DFT results

MoTeSe/MoSeTe bilayer / HSE06 with r²SCAN's spin-orbit shift / theoretical energy gap of MoSeTe: 1.592 eV / theoretical energy gap of MoTeSe: 1.592 eV
arsenopyrite-type rhodium diantimonide, [100] axis strained uniaxially by +2.4% / N12 / E(ε) − E(0): 5.224 meV/atom / stress along the uniaxial loading direction (positive for tension): 3.430 GPa
Rb4K3AgF8 in R-3m, #166 / r2SCAN meta-GGA / E_hull: 27 meV/atom / cohesive energy (E_coh): 3.62 eV atom⁻¹ / mass per unit volume: 3.76 g/cc
ScGaNb2O8 in P-1, #2, (010) plane strained biaxially by +4.5% / r2SCAN meta-GGA / average volume per atom: 12 Å³/atom
LiInGeO4 in Pnma, #62 / r2SCAN meta-GGA / effective electron mass in the a direction: 0.32 m0 / effective electron mass in the b direction: 0.36 m0 / electron m* (∥ c): 0.37 m0
lanthanum gadolinium oxide in Pnma, #62 / an estimate of Ce³⁺'s light (PBEsol ΔSCF and a learned potential's force constants, scaled to measurement) / estimated Ce³⁺ 5d→4f emission energy: 3.43 eV
monolayer HfSe2 on Mo(111) / r²SCAN+rVV10 / unrelaxed work of separation W_sep: 1.782 J/m^2 / out-of-plane spacing between the 2D layer and the electrode: 1.916 Å / contact work function: 3.979 eV / vacuum level (VL) shift due to the added sheet: 0.800 eV
La3CoZn(100) surface in C2/m, #12, spin-restricted / r2SCAN meta-GGA / WF: 2.6 eV
CaSbS3 in Pnma, #62 / r2SCAN meta-GGA / Vzz at the Ca nucleus: -1.20 ×10²¹ V/m² / asymmetry parameter of the electric field gradient at Ca: 0.09 / unsigned quadrupole coupling constant (QCC) of Ca: 1.18 MHz / Ca NQR frequency ν_NQR (highest line): 0.253 MHz / Vzz at the Sb nucleus: -5.94 ×10²¹ V/m² / asymmetry parameter of the electric field gradient at Sb: 0.03
CsHoBeS3 in Cmcm, #63 / r²SCAN+rVV10 / dNN(Be–S): 2.08 Å / dNN(Ho–S): 2.67 Å / dNN(Cs–S): 3.51 Å
In2O3 in C2/m / r2SCAN meta-GGA / ε(0): 21
SnVF4 in C2/c / r²SCAN+U / me*: 1.10 m0
zinc selenite in Pnma, #62, mobile holes (h⁺) / r²SCAN + SOC / Seebeck coefficient (1e+18 cm⁻³ doping, 600 K): 786 uV/K / Seebeck coefficient (1e+19 cm⁻³ doping, 600 K): 588 uV/K / Seebeck coefficient (1e+20 cm⁻³ doping, 600 K): 391 uV/K / Seebeck coefficient (1e+21 cm⁻³ doping, 600 K): 206 uV/K
Li4Ag3SrF12 in Im-3, #204 / r2SCAN meta-GGA / magnetic Curie temperature: 8.7 K / mean-field estimate of the ordering temperature: 11 K / paramagnetic Curie temperature θp: 11 K / magnon bandwidth: 8.4 meV / quadratic spin-wave dispersion coefficient: 27 meV Å² / exchange stiffness parameter: 0.15 pJ/m
AgHg2InSe4(001) surface in I-42m, #121 / r²SCAN+rVV10 / surface IP: 5.5 eV
Gd3OsO7 in Amm2, #38 / r2SCAN meta-GGA / mean atomic spin moment of osmium including its induced spin density: 3 μ_B